DFT results

## 2H-NbSe2, (0001) face, top layer Se, then Nb
r²SCAN+rVV10 results
WF: 5.6 eV
observed: NbSe2 (P63/mmc): work function = 5.9 eV

## B2 TiRu (space group Pm-3m), (211) surface
r²SCAN results
WF: 3.6 eV